glassy Si0.51B0.49O1.149N0.404 / r²SCAN+rVV10 (remark: a learned potential made the glass) / longitudinal sound velocity 6.02 km/s / shear sound velocity 3.45 km/s
L21 Pd2HfAl / vdW-DF3-opt2 / longitudinal sound velocity 4.23 km/s / transverse sound speed cT 1.34 km/s / T_Debye 179 K [lab value: Debye temperature = 182 K (polycrystal, calorimetric, T³ term of the low-temperature heat capacity)]
amorphous Si87B13 oxynitride with 31% N / r²SCAN+rVV10 (remark: a learned potential made the glass; the cells have voids) / longitudinal sound velocity 7.06 km/s / shear sound velocity 4.10 km/s